DFT results

| Formula | Symmetry | Case | Theory | Calculated electronic band gap [eV] | expt. |
|---|---|---|---|---|---|
| Ag2ZnGe | F-43m | on the lattice of Li2ZnGe | DFT (PBEsol) | 0.00 | - |
| hexagonal dipotassium ditelluride | P6₃/mmc | - | HSE06 hybrid DFT | 1.46 | - |
| orthorhombic As1 Mg1 Sb1 | I2₁2₁2₁ | - | HSE06 hybrid DFT | 1.38 | - |
| tetragonal Ba1 Hf2 O6 Sr1 | P4/mmm | +2% uniaxial strain along [110] | GLLB-SC | 6.55 | - |
| tetragonal ordered AlP₀.₅As₀.₅ | P-4m2 | +2% biaxial strain in the (001) plane | WC | 1.14 | - |
| rock-salt NaCl | - | +1.5% biaxial strain in the (001) plane, other dimensions held | HSE06 hybrid DFT | 6.48 | unstrained NaCl (Fm-3m): band gap 8.5 eV |
| Mn3Co3BeB2 | P-6 | - | DFT (PBE) | 0.00 | - |
| barite-type barium fluoroberyllate | - | - | PBE0 | 10.70 | - |